Calculated properties

- orthorhombic V$_{13}$Fe$_{3}$ [Amm2]: DFT (r2SCAN) μ_0M_s 0.057 T, spin polarization at the Fermi level -29 %
- Ba3LaFe2O9 [P-3m1]: r2SCAN+U μ_0M_s 0.38 T, spin polarization at the Fermi level 100 %
- monoclinic Na$_{3}$NpF$_{7}$ [Cm]: DFT (r2SCAN) μ_0M_s 0.21 T
- tetragonal FeNiIr$_{6}$ [P4/mmm]: DFT (r2SCAN) μ_0M_s 0.24 T, spin polarization at the Fermi level -22 %
- rhombohedral Rb$_{2}$PaU$_{3}$O$_{12}$ [R$\bar{3}$m]: DFT (r2SCAN) μ_0M_s 0.033 T, spin polarization at the Fermi level 100 %
- FeCr2O4 [I41/amd]: r2SCAN+U μ_0M_s 0.31 T; vs measured: FeCr2O4 (phase not stated): saturation moment per atom = 0.12 μB (4.2 K, measured at 10 kOe)
- K3Pu2O7 [Cmc21]: r2SCAN+U μ_0M_s 0.059 T
- rhombohedral Y$_{6}$Al$_{7}$ [R$\bar{3}$m]: DFT (r2SCAN) μ_0M_s 0.049 T, spin polarization at the Fermi level -18 %
- monoclinic ZrCoZn$_{11}$ [C2/m]: DFT (r2SCAN) μ_0M_s 0.081 T, spin polarization at the Fermi level -28 %
- tetragonal SrRuPdAs$_{2}$ [I$\bar{4}$m2]: DFT (r2SCAN) μ_0M_s 0.014 T, spin polarization at the Fermi level 14 %
- Tl2Zn3RhF12 [C2/m]: DFT (r2SCAN) μ_0M_s 0.040 T
- trigonal LiTlNpCl$_{6}$ [P$\bar{3}$1c]: r2SCAN+U μ_0M_s 0.13 T
- orthorhombic NaCuUSe$_{3}$ [Cmcm]: DFT (r2SCAN) μ_0M_s 0.16 T
- monoclinic Co$_{3}$SnTe$_{5}$ [P2/m]: DFT (r2SCAN) μ_0M_s 0.075 T, spin polarization at the Fermi level 75 %
- monoclinic Mn$_{3}$OF$_{5}$ [C2/m]: r2SCAN+U μ_0M_s 0.43 T
- trigonal CsYMnBr$_{6}$ [P312]: r2SCAN+U+rVV10 μ_0M_s 0.17 T
- cubic Ba$_{2}$GdNpO$_{6}$ [Fm$\bar{3}$m]: r2SCAN+U μ_0M_s 0.62 T
- Ac2NbVO6 [R-3]: r2SCAN+U μ_0M_s 0.17 T
- tetragonal NiPt$_{5}$Cu$_{4}$ [P4/mmm]: DFT (r2SCAN) μ_0M_s 0.16 T, spin polarization at the Fermi level -29 %
- LiMgPdSn-type MnCoNiAl: DFT (r2SCAN) μ_0M_s 1.24 T, spin polarization at the Fermi level 100 %; vs measured: MnCoNiAl (alloy, Pm-3m): saturation moment per atom = 1.17 μB (0 K, VSM at 1.5 T)
- monoclinic Sr$_{6}$CrRu$_{2}$O$_{12}$ [C2/m]: r2SCAN+U μ_0M_s 0.082 T, spin polarization at the Fermi level -100 %
- monoclinic Y$_{4}$B$_{3}$ [P2$_{1}$/c]: DFT (r2SCAN) μ_0M_s 0.00 T, abs((N_↑ − N_↓)/(N_↑ + N_↓)) at E$_{F}$ 0.00 %, energetic preference for ferromagnetism over the lowest-lying alternative ordering -7 meV per magnetic atom
- orthorhombic Mg$_{6}$Co$_{2}$In [Immm]: DFT (r2SCAN) μ_0M_s 0.17 T, spin polarization at the Fermi level -14 %
- LaRhAsN [P4/nmm]: DFT (r2SCAN) μ_0M_s 0.014 T, spin polarization at the Fermi level 26 %
- orthorhombic CuNi$_{3}$O$_{6}$ [Cmmm]: r2SCAN+U μ_0M_s 0.12 T, spin polarization at the Fermi level 98 %
- Zr4Mn2In5 [P2/m]: DFT (r2SCAN) μ_0M_s 0.24 T, spin polarization at the Fermi level -7 %
- cubic ordered Zr$_{0.5}$Ti$_{0.5}$Ta [F$\bar{4}$3m]: DFT (r2SCAN) μ_0M_s 0.21 T, spin polarization at the Fermi level 17 %
- RbLiPaCl6 [P-31c]: r2SCAN+rVV10 μ_0M_s 0.041 T
- triclinic V(C$_{4}$O$_{4}$)(OH)·3H$_{2}$O [P$\bar{1}$]: r2SCAN+U+rVV10 μ_0M_s 0.12 T
- trigonal K$_{3}$Ag$_{2}$VCl$_{9}$ [P$\bar{3}$m1]: r2SCAN+U+rVV10 μ_0M_s 0.092 T, spin polarization at the Fermi level -94 %
- cubic Fr$_{2}$LiEuCl$_{6}$ [Fm$\bar{3}$m]: r2SCAN+rVV10 μ_0M_s 0.24 T
- NbCo2Ni [R-3m]: DFT (r2SCAN) μ_0M_s 0.23 T, spin polarization at the Fermi level -59 %